Computed values

## hexagonal Hf4SbC2As (space group #187)
DFT (PBEsol) results
average DOS within approximately ±0.2 eV of the Fermi level: 0.451 states/eV per atom
G_H: 85.49 GPa
VRH Young's modulus: 218.8 GPa
stiffness matrix element C11: 240.3 GPa
stiffness matrix element C12: 123.7 GPa
stiffness matrix element C13: 119.1 GPa

## Ba3FeO5 (space group Pnma)
DFT (r2SCAN) results
V/N: 17.5 Å³ per atom

## tetragonal Mg4ZnSn3 (space group #123), (110)-oriented surface, film thickness 4.5 Å
rev-vdW-DF2 results
WF: 4.15 eV

## tetragonal MoPt2 (space group #139)
DFT (r2SCAN) results
average DOS within approximately ±0.2 eV of the Fermi level: 0.711 states/eV per atom
average band velocity magnitude at E_F: 2.386 10⁵ m/s

## monoclinic CsGaSe3 (space group #14)
r2SCAN+rVV10 results
rigidity modulus: 7 GPa
modulus of elasticity in tension: 19 GPa

## amorphous Hf0.88Ba0.12O0.92N0.64
r2SCAN+rVV10 results
remark: a learned potential made the glass
300 K min. thermal conductivity (Cahill-Pohl): 0.80 W/mK
Cahill-Pohl minimum thermal conductivity at high temperature: 0.87 W/mK
longitudinal sound velocity: 4.41 km/s
transverse sound velocity: 2.32 km/s

## monoclinic ScTi5 (space group #15)
DFT (r2SCAN) results
mean Bader basin volume V_Bader of Sc: 13.1 Å^3
mean Bader basin volume V_Bader of Ti: 19.0 Å^3

## rhombohedral calcium hafnate (space group #167)
DFT (r2SCAN) results
enthalpy of formation: -3.62 eV per atom
lab value: CaHfO3 (Pnma): formation enthalpy -425.1 kcal/mol (298 K)

## baddeleyite-type titanium dioxide, Ti vacancy defect
hybrid DFT (HSE06) results
remark: further charges may be stable
(2+/0) defect level above the top of the valence band: 0.87 eV
(2+/0) defect level below the bottom of the conduction band: 2.97 eV
(0/4−) defect level above the top of the valence band: 1.75 eV
(0/4−) defect level below the bottom of the conduction band: 2.08 eV

## rhombohedral Co4Sn (space group #166)
DFT (PBEsol) results
theoretical bandgap: 0.00 eV

## monoclinic C14H14Br2N4Pb (space group #13)
r2SCAN+rVV10 results
enthalpy of formation: -0.07 eV per atom

## monoclinic Ac2MgCrO6 (space group #14)
r2SCAN+U results
Curie temperature: 13 K
mean-field estimate of the ordering temperature: 22 K
Curie–Weiss θ: 22 K
magnon bandwidth: 18 meV
spin-wave stiffness: 16 meV Å²
exchange stiffness parameter: 0.11 pJ/m

## trigonal MoCr3Ga2C2 (space group #156)
DFT (r2SCAN) results
mean-field estimate of the ordering temperature: 1010 K
magnon bandwidth: 477 meV

## tetragonal Ti4VRh3 (space group #139)
DFT (r2SCAN) results
density of states at the Fermi level: 0.37 per eV per atom

## trigonal K2NiCoH6 (space group #164)
DFT (r2SCAN) results
net spin moment: 0.10 μ_B/atom

## orthorhombic manganese(III) fluoride (space group #55)
r2SCAN+U results
V/N: 14.0 Å³ per atom
lab value: MnF3 (C2/c): volume 12.55 Å³/atom (diffraction)

## orthorhombic Rb2PbO3 (space group #62)
Boltzmann equation in r2SCAN results
Wigner coherence term as a fraction of the total lattice thermal conductivity at 300 K (r2SCAN, Boltzmann transport): 22.05 %
κ_ph anisotropy ratio (max/min, 300 K, r2SCAN-BTE): 2.02
smallest eigenvalue of the κ_L tensor at 300 K (r2SCAN-BTE): 0.82 W/mK
r2SCAN BTE mode-averaged phonon linewidth normalized by frequency at 300 K: 6.88 %
r²SCAN-calculated mean κ_ph at 300 K: 1.16 W/mK

## monoclinic HfIn (space group #12)
DFT (r2SCAN) results
plasma energy: 4.53 eV
square root of the mean-square Fermi velocity: 5.88 ×10⁵ m/s
product of electrical resistivity ρ and carrier mean free path λ: 15.1 ×10⁻¹⁶ Ω m²
smallest principal plasma frequency: 3.49 eV
ħω_p (max): 4.99 eV
resistivity scaling figure of merit ρλ for the best axis: 13.0 ×10⁻¹⁶ Ω m²

## Ba2CrTiO6 (space group I4/mmm)
r2SCAN+U results
ΔE_hull: 63 meV per atom
crystal density: 6.29 g/cm³

## ScCl (space group R-3m), sheet, 1 layer
r2SCAN+rVV10 results
WF: 4.41 eV

## R-3m KPrS2(0001) grown on P63/mmc MoTe2(0001), coincidence cell 2
r2SCAN+rVV10 results
ideal work of separation (W_sep): 0.214 J/m^2
smallest cross-interface atomic separation: 3.45 Å
interface dipole: -1.90 eV

## BaIn4Sn2 (space group P42/mnm)
DFT (r2SCAN) results
(ρλ)_max (worst transport axis): 27.4 ×10⁻¹⁶ Ω m²

## tetragonal calcium carbide (space group #139)
DFT (r2SCAN) results
mean atoms-in-molecules (AIM) charge on Ca: 1.58 e
mean atoms-in-molecules (AIM) charge on C: -0.79 e

## Li2NiW2O8 (space group P-1)
r2SCAN+U results
V/N: 10.3 Å³ per atom
lab value: volume 10.34 Å³/atom (diffraction)